Simulation summary

Re-Fe compound ReFe [Pmma]
functional: PBEsol+DMFT
largest lasting moment of a d shell in the paramagnet: 0.291 μB
largest instantaneous moment of a d shell: 1.793 μB
mass enhancement of the quasiparticles: 1.329

indium oxyhydroxide [Pmn2_1]
functional: r²SCAN
powder d: 1.58 pm/V
largest d with pump and harmonic polarised alike: 2.48 pm/V
Miller ratio: 0.068 pm/V

zinc-blende silicon carbide, vacancy on the Si sublattice neighboring an Al atom occupying a Si lattice site
functional: HSE06
remark: Al_Si–v_Si(0) can rearrange into a lower defect; Al_Si–v_Si can rearrange into a lower defect; Al_Si(0) may not be converged; v_Si can rearrange into a lower defect
binding energy (positive if they attract) (between neutral defects): 0.34 eV

2D heterostructure PtSe2/ZrNCl
functional: r²SCAN+rVV10 with HSE06 band edges
remark: this method failed a lab check: barrier for holes
hole barrier from the lower sheet into the upper: -1.57 eV

Ac-Mg-In compound AcMg4In2 [R-3m]
functional: r²SCAN
permittivity at 633 nm (ε1): -1.9
permittivity at 633 nm (ε2): 34

α-zirconium, dilute Si impurity
functional: r²SCAN
remark: it replaces Zr
heat of solution from its element: -0.99 eV
heat of solution at saturation: 1.49 eV
change of volume: -14.5 Å³ per solute atom
strongest binding with a neighbouring vacancy: 0.19 eV

Au3PoO6 [C2/m]
functional: r²SCAN
formation energy: -0.37 eV/atom

Nb-Cr-Ni compound NbCr2Ni9 [P4/mmm]
functional: r²SCAN
field gradient Vzz (Nb): 0.20 ×10²¹ V/m²
field gradient's asymmetry (Nb): 0.00
quadrupole coupling size (Nb): 1.53 MHz
highest NQR line (Nb): 0.255 MHz
field gradient Vzz (Cr): -0.45 ×10²¹ V/m²
field gradient's asymmetry (Cr): 0.00

calcium palladium arsenide Ca2PdAs2 [C2/m]
functional: r²SCAN
absorption of a small sphere in water (400 to 700 nm): 12 μm²/μm³
absorption of a small sphere in water (700 to 1350 nm): 3.5 μm²/μm³

V-Cr-Mn compound VCr2Mn [I4/mmm], (100) facet, 10.0 Å film
functional: HSE06
density of states within about 0.2 eV of the Fermi level: 0.467 states/eV per atom

NiTe2O5 [Pnma]
functional: r²SCAN+U
Neel temperature: 18 K
mean field temperature: 25 K
Curie Weiss temperature: -9.0 K
magnon bandwidth: 9.1 meV
fastest magnon speed: 2.4 km/s
observed: Néel temperature = 30 K

cesium scandium molybdate [P-3m1], Zr atom occupying a Sc lattice site
functional: r²SCAN with HSE06 band edges
remark: further charges may be stable
emission width at 300 K (hole capture at charge 0): 0.76 eV

potassium indium sulfide KInS2 [C2/c], on the r2SCAN+rVV10 structure
functional: G₀W₀@r²SCAN, plus r²SCAN's shift by spin-orbit coupling
theoretical least direct gap: 3.90 eV

barium cobalt rhodium arsenide BaCoRhAs2 [I-4m2]
functional: r²SCAN with spin–orbit coupling
orbital moments (spins along [110], Co): 0.065 μB
orbital moments (spins along [1 −1 0], Co): 0.062 μB

Ta-Mn compound TaMn2 [Fd-3m]
functional: r²SCAN
shear modulus: 102 GPa
Young's modulus: 245 GPa

calcium copper indium silicide Ca3CuIn3Si2 [P-62m]
functional: r²SCAN
mean Bader charge (Ca): 1.35 e
mean Bader charge (Cu): -0.73 e
mean Bader charge (In): -0.18 e
mean Bader charge (Si): -1.39 e